Calculated properties

1. RbLiZnTe2 in I-4m2: LDA volume per atom 27 Å³ per atom
2. PbZn2STe2 in Imm2: PBEsol volume per atom 30 Å³ per atom
3. ordered ZnSe0.2Te0.8 in Cm: PBEsol volume per atom 27 Å³ per atom
4. La2Zn2BN3 in Pmma: r2SCAN volume per atom 16 Å³ per atom
5. CS14 in R-3m: HSE06+D3 volume per atom 28 Å³ per atom; vs expt.: volume = 25.30 Å³/atom (diffraction)
6. MgScAu2 in P4/mmm: PBEsol volume per atom 18 Å³ per atom
7. InGa2P3 in P3m1, +1.6% biaxial strain in the (0001) plane: PBEsol volume per atom 22 Å³ per atom
8. AsP in P-3m1: SCAN+rVV10 volume per atom 24 Å³ per atom
9. Na2Cu2SnTe4 in C2/m: PBEsol volume per atom 26 Å³ per atom
10. RbAuTe in Pmma: r2SCANh volume per atom 37 Å³ per atom; vs expt.: volume = 36.20 Å³/atom (diffraction)
11. SrPdCuGe2 in I-4m2: r2SCAN volume per atom 19 Å³ per atom
12. EuSc2O4I in P4/mmm: r2SCAN volume per atom 17 Å³ per atom
13. BaSrY2O5 in P1: HSE06 volume per atom 17 Å³ per atom
14. LaPd2In4 in Pnma: r2SCAN volume per atom 22 Å³ per atom
15. Na2CdOF2 in P4/nmm: r2SCAN+rVV10 volume per atom 12 Å³ per atom
16. Rh2CuZn in P4/mmm: r2SCAN volume per atom 13 Å³ per atom
17. Sr2SiF8 in C2/m, +2% uniaxial strain parallel to [001]: SevenNet-l3i5 (machine-learned potential) volume per atom 15 Å³ per atom
18. CsRu2As2 in I4/mmm: r2SCAN volume per atom 24 Å³ per atom
19. Bi25GaO40 in P23, without spin polarization: r2SCAN volume per atom 16 Å³ per atom
20. Ru2PdPt3 in P4/mmm: r2SCAN volume per atom 15 Å³ per atom
21. ZrSeS in P2_1/m: r2SCAN+rVV10 volume per atom 24 Å³ per atom
22. ordered In0.5Al0.5As0.75P0.25 in Pmm2: r2SCAN volume per atom 25 Å³ per atom
23. Co8Sn in I4/mmm: r2SCAN+rVV10 volume per atom 12 Å³ per atom
24. Rb2NaP in P6_3/mmc: r2SCAN+rVV10 volume per atom 33 Å³ per atom